| Crystal | Space group | System | Functional | Remark | Result | expt. |
|---|---|---|---|---|---|---|
| Cu4AgAu7 | No. 2 | - | r²SCAN | - | enthalpy of formation -0.02 eV/atom | - |
| Cu2GaBTe3Se | No. 1 | - | r²SCAN | - | enthalpy of formation -0.16 eV/atom | - |
| C4H9NO4Se | No. 7 | - | HSE06+D3 | - | shortest bond length from O to its first coordination sphere 1.037 angstrom; longest O–X distance (X = first-shell neighbor) 1.273 angstrom | - |
| walstromite (BaCa2Si3O9) | - | point defect H_i | HSE06 | - | ε(+1/-1) − E_v 4.26 eV; E_c − ε(+1/-1) 2.25 eV | - |
| La8CoNi2 | C2/m | - | r²SCAN | metallic, and in good metals electrons carry most of the heat | Pugh's ratio B/G 2.09; speed of longitudinal sound waves 2.60 km s⁻¹; shear-wave speed c_s 1.41 km s⁻¹; mean sound velocity v_m 1.57 km s⁻¹; T_D 149 K; glass limit of κ_lat 0.31 W/m-K | - |
| ZrWMo | No. 74 | - | r²SCAN | - | atomic volume 18.4 Å3/atom | - |
| MgHf4N5 | No. 87 | (310) surface | r²SCAN | - | E_vac − E_F 1.94 eV | - |
| KNa2YSi6O15 | Imma | at 300 K | r²SCAN | - | lattice thermal conductivity κ_L in the a direction 2.0 W/m-K; κ_ph ∥ b 1.7 W/m-K; lattice thermal conductivity κ_l in the c direction 1.5 W/m-K | - |
| C16 Zr2Ni | - | without spin polarization | r²SCAN | - | atomic volume 18.3 Å3/atom | Zr2Ni (I4/mcm): volume = 18.32 Å³/atom (diffraction) |
| KRhTe2 | P-3m1 | - | r2SCAN+rVV10 shifted to the HSE06 gap | - | refractive index for 589 nm light polarised normal to the c axis 4.92; index of refraction along c at a wavelength of 589 nm 2.91 | - |
| VIrPd2 | No. 38 | - | r²SCAN | - | density of states at the Fermi level 0.73 per eV per atom | - |
| NbV2Ga2 | No. 12 | - | r²SCAN | - | ⟨ε_2^inter⟩ (800–2500 nm) 41 | - |
| Ca2Pt3CuGa4 | P-4m2 | - | r²SCAN | - | spectral width of the indefinite-permittivity range 0.00 eV; ⟨ε_2^inter⟩ (800–2500 nm) 49 | - |
| ZnVF6 | P-1 | - | r2SCAN+U | - | bulk modulus B 27 GPa | - |
| CeHS | No. 194 | - | r²SCAN | - | conduction-band effective mass parallel to the ab plane 0.55 mₑ; electron mass parallel to the c-axis 0.57 mₑ | - |
| Hf2ZrN4 | No. 63 | (023) surface | r²SCAN | - | surface formation energy 1.73 J/m² | - |
| LiPuO4 | No. 14 | - | r²SCAN | - | density of states effective mass for electrons 6.2 mₑ; conduction-band effective DOS at 300 K 3.8e+20 cm⁻³; separation between the lowest conduction band and the next one of the same spin 0.08 eV; hole mass 5.5 mₑ; m*_DOS,h 9.5 mₑ; N_V (300 K) 7.3e+20 cm⁻³ | - |
| BaRh3BAs | No. 63 | - | r²SCAN | - | free-carrier plasma energy without interband screening 2.13 eV; smallest eigenvalue of the unscreened plasma frequency tensor 1.46 eV; first (lowest) plasmon energy 12.55 eV; solar absorptance α_s (opaque) 49 %; daylight transmission at 10 nm thickness 25 %; spectral width of the indefinite-permittivity range 0.00 eV | - |
| C4H8CoO7 | P-1 | - | r2SCAN+U+rVV10 | - | second-order elastic constant C45 -7.3 GPa; second-order elastic constant C46 1.6 GPa; second-order elastic constant C56 -0.9 GPa | - |
| SrMg2Ag2Sn2 | No. 166 | - | r²SCAN | - | Drude plasma energy ħΩ_p 3.89 eV; Fermi velocity v_F (rms) 7.73 ×10⁵ m/s; product of electrical resistivity ρ and carrier mean free path λ 25.9 ×10⁻¹⁶ Ω m²; smallest intraband plasma frequency 3.15 eV; Drude plasma energy (maximum over directions) 4.21 eV; ρ_0λ along the best axis 22.4 ×10⁻¹⁶ Ω m² | - |
| LaPtZn3 | No. 63 | - | r²SCAN | - | ε_2^inter(3 eV) 8.6; ε_2^inter(5 eV) 6.8 | - |
| Fm-3m NaI(100) on P3121 Te(10-10) | - | - | r2SCAN+rVV10 | - | work of separation per unit area 0.218 J/m²; closest atomic contact across the interface 3.41 angstrom; dipole-induced potential shift at the interface -0.0520 eV | - |
| AgGaS2 | Fd-3m | - | r²SCAN | - | crystal density 5.69 g/cm³; E_compound − E_competing phases 199 meV/atom; atomization energy per atom 3.34 eV/atom | AgGaS2 (chalcopyrite, I-42d): density = 4.72 g/cm³ (X-ray) |
| InxAl1−xP (x = 0.6875)/AlAs heterojunction, coherently strained to (001)-oriented GaAs | - | - | HSE06+SOC | - | conduction band offset E_c(AlAs) − E_c(In0.6875Al0.3125P) -0.139 eV; valence band offset E_v(In0.6875Al0.3125P) − E_v(AlAs) -0.026 eV; calculated bandgap of In0.6875Al0.3125P 2.137 eV; calculated bandgap of AlAs 1.971 eV | - |